Calculated properties

1. Cs3Co2Cl8 (R-3m): r2SCAN+U+rVV10 field gradient Vzz (Co) 7.92 ×10²¹ V/m², field gradient's asymmetry (Co) 0.09, quadrupole coupling size (Co) 80.5 MHz, highest NQR line (Co) 17.2 MHz
2. PtCd5 (Cmmm): SevenNet-l3i5 (machine-learned potential) lowest optical phonon at the zone centre (negative if imaginary) 51.60 cm⁻¹
3. tetrasodium silicate (Na₄SiO₄) (#2): DFT-HSE06 theoretical least direct gap 5.13 eV, theoretical band gap with spin-orbit coupling 5.04 eV
4. UDy₄C₄ (#12): DFT-r2SCAN bulk modulus 111 GPa
5. PtCo (#51): DFT-r2SCAN volume 13.4 Å³/atom; vs experiment: PtCo (P4/mmm): volume 13.34 Å³/atom (diffraction)
6. In₃Se₂ (#43): r2SCAN+rVV10 interband ε2 (0.5 eV) 16, interband ε2 (0.75 eV) 21, interband ε2 (1 eV) 22, interband ε2 (1.25 eV) 20, interband ε2 (1.5 eV) 23, interband ε2 (2 eV) 25
7. In₄S₂Se₃Te, v_Se⁰ (site 2 of 3) in a sheet, 20-atom simulation cell: HISS+SOC (remark: doubtful) electron affinity 5.36 eV
8. amorphous Al-Hf-O-N (cation ratio Al:Hf = 57:43, N/(N+O) = 0.5): DFT-r2SCAN (remark: a learned potential made the glass) static dielectric constant 17.023
9. Au₆Ag₂Mn (#12): DFT-r2SCAN shear modulus 30.8 GPa, Young's modulus 85.8 GPa, Poisson ratio 0.39, density 15.6 g/cm³, hydrostatic bulk modulus 135 GPa, universal anisotropy index 0.91
10. Ba2Hf3O8 (C2/m), at 600 K: DFT-r2SCAN lattice thermal conductivity (a) 2.1 W/(m K), lattice thermal conductivity (b) 2.9 W/(m K), lattice thermal conductivity (c) 3.5 W/(m K)
11. GaSiSb (#92): r2SCANh static dielectric constant 12.7
12. B1 zirconium(IV) carbide: r2SCAN + spin-orbit coupling (remark: The undoped crystal's own electrons and holes change the coefficient by 10 μV/K or more up to 10²¹ per cm³ at 300 K, up to 10²¹ at 600 K and up to 10²¹ at 900 K, and the second set's often at heavier doping and lower temperature too. Those values, of which some even have their sign reversed, hang on the overlap, and on giving electrons and holes the same relaxation time. r2SCAN can close a real gap. HSE06 gives these bands no gap) undoped Seebeck coefficient (300 K) -10 μV/K, undoped Seebeck coefficient (600 K) -14 μV/K, undoped Seebeck coefficient (900 K) -15 μV/K
13. SnPb₃Zr₅ (#193): DFT-r2SCAN volume 23.1 Å³/atom
14. Al₃InAs₃Sb (#38), v_Al⁰ (next to 2 As and 2 Sb), 32-atom cell, chemical potentials of the pure elements: PET-OMat-S (machine-learned potential) formation energy 2.93 eV
15. PtCoNd₂O₆ (#14): r2SCAN+U mean on site force constant (Nd) 203 N/m, mean on site force constant (Co) 181 N/m, mean on site force constant (Pt) 642 N/m, mean on site force constant (O) 183 N/m
16. olivine-type ScLiSiO₄: DFT-r2SCAN mean Bader charge (Li) 0.91 e, mean Bader charge (Sc) 2.17 e, mean Bader charge (Si) 3.30 e, mean Bader charge (O) -1.59 e